CmSi2 (I41/amd, tetragonal) by r²SCAN -> states at the Fermi level per eV per atom of its element (Cm 6d) 0.39, states at the Fermi level per eV per atom of its element (Cm 5f) 0.25, states at the Fermi level per eV per atom of its element (Si 3p) 0.20
AuCu3Sc2 (P4mm, tetragonal) by r²SCAN -> volume 15.8 Å³/atom
Dy3PmLi4Se8 (R-3m, rhombohedral) by r²SCAN -> volume 23.5 Å³/atom
β-gallia-structured Al2O3(100)/Sn(100) interface by r2SCAN+rVV10 (remark: this method failed a lab check: a work of adhesion's change between two substrates) -> work of separation 0.350 J/m², work of adhesion (at most twice the metal's surface energy) 0.354 J/m² [lab value: Sn on Al2O3: work of adhesion 0.204 J/m² (liquid metal, at metal's melting point)]
VTaSi2 (P2/m, monoclinic) by PBEsol -> formation energy -0.33 eV/atom
YNaS2 (R-3m, rhombohedral) by HSE06 -> calculated least direct gap 4.17 eV, calculated band gap with spin-orbit coupling 3.23 eV [lab value: YNaS2 (R-3m): band gap 4.01 eV (doped, band edge in photoluminescence excitation)]
BiSn2Ga (I-42d, tetragonal) by r2SCAN+rVV10 -> nearest neighbours (Ga–Sn) 2.64 Å, nearest neighbours (Sn–Bi) 2.94 Å
RhW(011) slab (Pmma, orthorhombic) by r²SCAN -> work function 4.60 eV
Pt2CaO5 (P-1, triclinic), spin-restricted by r²SCAN -> volume 13.3 Å³/atom
β-TeO2 by r2SCAN+rVV10 -> mean on site force constant (Te) 392 N/m, mean on site force constant (O) 190 N/m
Cr2Al (I4/mmm) by r²SCAN -> resistivity times mean free path along worst axis 221 ×10⁻¹⁶ Ω m²
RhSbP (P21/c, monoclinic), absolute temperature 600 K by r²SCAN -> median free path (heat carriers) 68 nm, median speed (heat carriers) 3.1 km/s, median lifetime (heat carriers) 20 ps